We ran r2SCAN+rVV10 shifted to the HSE06 gap on CsI4 (P21/c, No. 14) and found that its refractive index extrapolated to infinite wavelength is 2.43, its ε_∞ is 5.91, its n at 589 nm is 2.91, its long-wavelength birefringence is 0.911, its birefringence at a wavelength of 589 nm is 1.503 and its optical absorption edge at 1 μm⁻¹ (direct transitions only) is 2.53 eV.

When KLuTe2 (P63/mmc) is calculated with r2SCAN shifted to the HSE06 gap with spin–orbit coupling, the refractive index extrapolated to infinite wavelength is 2.49, the ε_∞ is 6.22, the n at 589 nm is 2.77, the long-wavelength birefringence is 0.149, the birefringence at a wavelength of 589 nm is 0.257 and the optical absorption edge at 1 μm⁻¹ (direct transitions only) is 2.76 eV.

When RbZnF3 (Pm-3m) is measured, the refractive index is 1.508 (powder, at 589 nm, grain immersion). When hexagonal RbZnF3 (P63/mmc) is calculated with r2SCAN shifted to the HSE06 gap, the refractive index extrapolated to infinite wavelength is 1.49, the ε_∞ is 2.23, the n at 589 nm is 1.50, the long-wavelength birefringence is 0.002, the birefringence at a wavelength of 589 nm is 0.002 and the Abbe number (ν_d) is 96.

We ran r2SCAN+U shifted to the HSE06 gap on Cu3Co(OH)6Cl2 (P21) and found that its refractive index extrapolated to infinite wavelength is 1.82, its ε_∞ is 3.32, its n at 589 nm is 1.87, its long-wavelength birefringence is 0.081, its birefringence at a wavelength of 589 nm is 0.108 and its Abbe number (ν_d) is 21.